- La2ZnGa in Pmm2: GGA-PBEsol DOS near EF (about ±0.2 eV) 0.814 states/eV per atom, average electron speed at the Fermi level 2.777 10⁵ m/s, shear modulus (VRH average) 19.02 GPa, E_Hill 49.85 GPa, direction-averaged Drude plasma frequency 3.128 eV, ρ0λ averaged over transport directions 16.67 10⁻¹⁶ Ω m²
- InGaAsSb in #11, on the lattice of InGaPSb: HSE06 hybrid DFT (remark: without LO-TO splitting) highest-frequency Γ mode without LO–TO splitting 234 1/cm
- cuspidine (Ca₄Si₂O₇F₂), vacant Si site (VSi), site 4e at 0.23 0.19 0.63: HSE06 hybrid DFT charge-state transition level (+3/+2) under the CBM 6.22 eV, charge-state transition level (+2/+1) referenced to the VBM 0.85 eV, charge-state transition level (+2/+1) under the CBM 5.60 eV, charge-state transition level (+1/0) referenced to the VBM 2.09 eV, donor ionization energy (+1/0) 4.36 eV
- Mg₂HgZnS₄ in #160: r2SCAN meta-GGA theoretical bandgap energy 1.53 eV
- TiNb₃Se₈ in #164: r²SCAN+rVV10 V/N 22.3 Å³/atom
- Ni₇AlAs₂Te₂ in #139: r2SCAN meta-GGA real part of the dielectric constant at a wavelength of 633 nm -11, imaginary part of the dielectric function at 633 nm 18
- WCrMnAl in F-43m: r2SCAN meta-GGA plasma energy ħω_p 2.89 eV, Fermi velocity vF (rms) 2.37 ×10⁵ m/s, ρ0λ product 15.1 ×10⁻¹⁶ Ω m², spin polarization P of the electric current -93 %
- Ti₂Rh in #139, +0.5% biaxial strain in the (100) plane: GGA-PBEsol frequency of the lowest Γ-point optical mode (negative values denote imaginary frequencies) 174.7 1/cm
- Fe₁₃Ge₃ in #221, Cd replacing Ge (CdGe), 1 in 6: PBEsol+DMFT largest long-lived d-shell local moment in the paramagnetic state 2.443 μ_B, highest instantaneous on-site magnetic moment of the d electrons 2.669 μ_B
- Sr₃MnSn₂O₉ in #164, tin-119 Mössbauer spectra: r2SCAN meta-GGA Sn isomer shift δ (vs. CaSnO₃ or SnO₂) -0.04 mm/s, Mössbauer quadrupole splitting of tin 0.03 mm/s, principal component of the electric field gradient at the tin site -0.38 ×10²¹ V/m², Sn-site field-gradient asymmetry parameter 0.03
- MgZn₂O₃ in #9: r2SCAN meta-GGA powder SHG coefficient 4.54 pm/V, max. d_SHG (all polarizations parallel) 6.57 pm/V, Miller's delta 0.232 pm/V
- ZrSiTe in P4/nmm: Meep, on r²SCAN+rVV10 wire-grid polarization extinction ratio (PER) at 365 nm 32.5 dB, TM transmittance of the wire grid at 365 nm 64 %
- layered LiMoO2 in R-3m, at 4 GPa: HSE12s (remark: without LO-TO splitting) highest-frequency Γ mode without LO–TO splitting 712 1/cm
- HfZr₂ in #62: r2SCAN meta-GGA absorption cross section per unit volume of a small sphere in water from 400 to 700 nm 11 μm²/μm³, absorption cross section per unit volume of a small sphere in water from 700 to 1350 nm 3.9 μm²/μm³
- Cs₃SbO₄ in #62: r²SCAN+rVV10 and r²SCAN αe 3.39, electron polaron stabilization energy 103 meV, polaron-renormalized electron effective mass 0.95 m₀, hole–LO-phonon Fröhlich coupling αh 10.6, average energy of the polar longitudinal-optic modes 29 meV
- ScAl₃N₄ in #8, hole trapped by its own lattice distortion: r2SCAN meta-GGA EST 0.29 eV, energy level above the valence band maximum 0.84 eV, lattice distortion energy 0.55 eV, hopping activation energy Ea 0.10 eV
- Hf₂W₇ in #164, -1% biaxial strain in the (0001) plane: r2SCAN meta-GGA DOS near EF (about ±0.2 eV) 0.700 states/eV per atom, strain energy Es 3.469 meV/atom, average of the two in-plane principal stresses (tension taken as positive) -3.325 GPa
- Sr2ScWO6 in P-1: r²SCAN+U 24 component of the elastic stiffness tensor in Voigt notation -18.0 GPa, 25 component of the elastic stiffness tensor in Voigt notation 0.3 GPa, 26 component of the elastic stiffness tensor in Voigt notation 14.6 GPa, 34 component of the elastic stiffness tensor in Voigt notation -10.2 GPa, 35 component of the elastic stiffness tensor in Voigt notation 2.2 GPa, 36 component of the elastic stiffness tensor in Voigt notation -47.9 GPa
- BeSb₂ in #15: r²SCAN+rVV10 shifted to the HSE06 gap RI at 589 nm (vibration direction 41° from a) 4.38, index of refraction along b at a wavelength of 589 nm 4.37, n at 589 nm along the indicatrix axis 22° from the crystallographic c axis 4.49
- MnTiN₂ in #141: r2SCAN meta-GGA volume dependence of the magnetic moment, ∂ln m/∂ln V 0.64, incompressibility K 213 GPa
- Cs₂Na₂NpSe₄ in #12: r²SCAN+rVV10 effective mass of electrons along the crystallographic b axis 4.1 m₀, electron mass 30° off the [101] direction 48 m₀
- La₃NbO₇ in #63, (101) surface, terminated by a half-occupied layer of O over O and O: r2SCAN meta-GGA outward relaxation of surface O atoms relative to the slab center -0.42 Å
- La₃Pd₇Ga₂ in #139: r2SCAN meta-GGA real part of the dielectric constant at a wavelength of 633 nm 4.1, imaginary part of the dielectric function at 633 nm 17
- copper oxysulfate (Cu₂O(SO₄)) in #12: revPBE+D3 (remark: in its own antiferromagnetic order) magnetization M 0.00 μ_B/atom; vs lab value: CuS0.5O2.5 (alloy, C2/m): saturation moment per atom = 0.0575 μB (along b, 1.5 K, neutron diffraction)
- ScAlTeO6 in P-31c, Te vacancy: r²SCAN with HSE06 band edges (remark: further charges may be stable) free-to-bound emission linewidth at 300 K (electron capture in charge state -1) 0.70 eV
- V₂Pd in #227: PET-OMat-S (machine-learned potential) frequency of the lowest Γ-point optical mode (negative values denote imaginary frequencies) 125.0 1/cm
- MnGeO in #44, at 300 K: r2SCAN meta-GGA (remark: metallic, and in good metals electrons carry most of the heat; the lattice part leaves out scattering by electrons, so may be too high) phonon thermal conductivity along the a axis 2.2 W/(m K), κL,b 4.3 W/(m K), κL along c 1.1 W/(m K)
- aluminum monoselenide (AlSe) in #194: r²SCAN + SOC σa/τ (undoped, 900 K) 0.0012 ×10¹⁸ per Ω m s, conductivity-to-relaxation-time ratio (undoped, c direction, 900 K) 0.0025 ×10¹⁸ per Ω m s
- HfTiPd2Sn2 in Pm: r2SCAN meta-GGA 5s-projected electron count per Sn site in the occupied bands 1.4, band center ε_5s − E_VBM of occupied Sn states -7.68 eV, 5p-projected electron count per Sn site in the occupied bands 3.1, band center ε_5p − E_VBM of occupied Sn states -2.62 eV
- Na₂ScMnO₄ in #10: GGA-PBEsol magnetization M 0.50 μ_B/atom
- ZrSiC₂ in #156, +1.5% biaxial strain in the (0001) plane, other dimensions held: HSE06@PBE theoretical minimum direct energy gap 1.080 eV
- AgVTeO₆ in #163: r2SCAN meta-GGA K0 86 GPa